Simulation summary

SrSiAs₂ [No. 122]
functional: HSE06+D3
volume: 23.9 Å³/atom

MgSiAsP [No. 24]
functional: HSE06
computed band gap: 1.91 eV

Ba2MgMoO6 [Fm-3m]
functional: r²SCAN
bulk over shear modulus: 1.64
longitudinal sound speed: 6.30 km/s
transverse sound speed: 3.65 km/s
mean sound speed: 4.05 km/s
Debye temperature: 510 K
minimum lattice thermal conductivity: 1.3 W/(m K)

Y3Ag3Ga8 [C2/m], Ca substituting for Y (17-fold site), 1 in 6
functional: PET-MAD-S 1.6 (machine-learned potential)
substitution energy: 0.39 eV

Zr2CO [R-3m]
functional: PBEsol
elastic constant C13: 144.0 GPa
elastic constant C33: 328.5 GPa
elastic constant C44: 137.4 GPa
Poisson's ratio (Hill average): 0.262
longitudinal speed of sound in a polycrystal: 7.329 km/s
transverse speed of sound in a polycrystal: 4.163 km/s

beta-trilithium arsenate, free carriers (electrons)
functional: HSE06 + SOC
Seebeck coefficient at 900 K (doping 1e+18 per cm³): -566 μV/K
Seebeck coefficient at 900 K (doping 1e+19 per cm³): -369 μV/K
Seebeck coefficient at 900 K (doping 1e+20 per cm³): -183 μV/K

ZrHfSbAs [No. 186]
functional: PET-OMat-S (machine-learned potential)
volume: 22.3 Å³/atom

HfNb4Mo5 [P4/mmm]
functional: r²SCAN
formation energy: -0.09 eV/atom

Ni₂NbP₂ [No. 164]
functional: r²SCAN
mean interband ε2 from 800 to 2500 nm: 19

In₂Rh₆C [No. 225]
functional: r²SCAN
field gradient Vzz (Rh): -0.87 ×10²¹ V/m²
field gradient's asymmetry (Rh): 0.00
field gradient Vzz (In): 0.00 ×10²¹ V/m²
field gradient Vzz (C): 0.00 ×10²¹ V/m²

Sr(001) on Ti-ended TiB2(0001) (aluminium diboride structure)
functional: r2SCAN+rVV10
work of separation: 1.77 J/m²
work of adhesion (at most twice the metal's surface energy): 0.84 J/m²
contact angle: 0 degrees
spacing: 2.95 Å

PuCd₂AgO₆ [No. 146]
functional: r²SCAN
hole mass (in the ab plane): 5.9 m_e
hole mass (along c): 3.1 m_e

Ruddlesden-Popper distrontium titanate [No. 139], spin polarization neglected
functional: r²SCAN
volume: 13.6 Å³/atom
experimental value: Sr2TiO4 (I4/mmm): volume = 13.58 Å³/atom (diffraction)

AlLu₃O₆ [No. 36]
functional: r²SCAN
net magnetic moment: 0.00 μB/atom

V₂FeAg₂KO₈ [No. 147]
functional: r2SCAN+U
hole mass (in the ab plane): 3.7 m_e
hole mass (along c): 43 m_e

LiAuNb [No. 67], under 9 GPa
functional: PBEsol+DMFT
largest lasting moment of a d shell in the paramagnet: 0.102 μB
largest instantaneous moment of a d shell: 1.747 μB
mass enhancement of the quasiparticles: 1.084

moncheite (platinum ditelluride), -0.5% [112̄0] uniaxial strain
functional: PBEsol
lowest optical phonon at the zone centre (negative if imaginary): 104.9 cm⁻¹

Sr4LaMn5O13 [Pm]
functional: r2SCAN+U and HSE06
strongest infrared line: 590 cm-1
strongest infrared line's intensity: 2539 km/mol
total infrared intensity: 22355 km/mol
highest polar longitudinal frequency: 768 cm-1

IrSb₂ [No. 14], Vac_Sb center, 4e position (0.35, 0.13, 0.62), grown under conditions most conducive to this defect
functional: r2SCAN with HSE06 band edges
remark: further charges may be stable
formation energy with Fermi level at valence band top (charge +1): 3.00 eV
formation energy with Fermi level at valence band top (charge 0): 2.81 eV
formation energy with Fermi level at valence band top (charge -1): 3.21 eV
formation energy with Fermi level at valence band top (charge -2): 3.81 eV
formation energy with Fermi level at valence band top (charge -3): 4.70 eV

BaO(100)/Mg₂Ge(111) stack, lattice match 2
functional: r2SCAN+rVV10 with HSE06 band edges
valence offset (film less substrate): -2.93 eV
conduction offset (film less substrate): -0.126 eV

Sr₄SbAsI₂ [No. 10]
functional: r2SCAN+rVV10
energy above hull: 13 meV/atom
cohesive energy: 3.70 eV/atom
density: 4.45 g/cm³
formation energy with spin-orbit coupling: -1.626 eV/atom

LuH2Cl [R-3m]
functional: rVV10
remark: without LO-TO splitting
highest zone-center phonon frequency: 1335 cm-1

Sr4Ta2O9 [P63/m], electrons
functional: HSE06 + SOC
Seebeck coefficient at 600 K (doping 1e+18 per cm³): -569 μV/K
Seebeck coefficient at 600 K (doping 1e+19 per cm³): -372 μV/K
Seebeck coefficient at 600 K (doping 1e+20 per cm³): -189 μV/K
Seebeck coefficient at 600 K (doping 1e+21 per cm³): -66 μV/K

In₄NiIr [No. 123]
functional: HISS
lowest optical phonon at the zone centre (negative if imaginary): 87.35 cm⁻¹

Cd₄RbP₂As [No. 123]
functional: HSE06
volume: 26.6 Å³/atom

zinc-blende GeSi [No. 216], W_Si center
functional: r2SCAN with HSE06 band edges
remark: further charges may be stable
unpaired electrons (charge 0): 2

C₇H₁₃NO₄ [No. 7]
functional: r2SCAN+rVV10
mean electron effective mass: 5.00 m_e

SnPb₃Te₄ [No. 221]
functional: r2SCAN+rVV10
electrons per atom (filled shells, Pb 6s): 1.9
band centre from the valence band top (filled shells, Pb 6s): -8.34 eV
electrons per atom (filled shells, Pb 6p): 1.8
electrons per atom (filled shells, Sn 5s): 1.9
band centre from the valence band top (filled shells, Sn 5s): -6.64 eV
electrons per atom (filled shells, Sn 5p): 1.9

lutetium polonide [No. 225]
functional: HSE06
volume: 30.3 Å³/atom
experimental value: volume = 29.20 Å³/atom (diffraction)

Rh₂NiTe₄ [No. 227]
functional: r²SCAN
states at the Fermi level per eV per atom of its element (Ni 3d): 0.44
states at the Fermi level per eV per atom of its element (Rh 4d): 0.24
states at the Fermi level per eV per atom of its element (Te 5s): 0.007
states at the Fermi level per eV per atom of its element (Te 5p): 0.34

Ga₃Sr₃Ge₂SbO₁₄ [No. 150], under biaxial strain of +1.5% in the (0001) plane
functional: r2SCAN+D3(BJ)
static dielectric constant: 12.9

VTaSe₄ [No. 12]
functional: r2SCAN+rVV10
field gradient Vzz (Ta): -15.7 ×10²¹ V/m²
field gradient's asymmetry (Ta): 0.32
quadrupole coupling size (Ta): 1204 MHz
highest NQR line (Ta): 255 MHz
field gradient Vzz (V): -5.67 ×10²¹ V/m²
field gradient's asymmetry (V): 0.03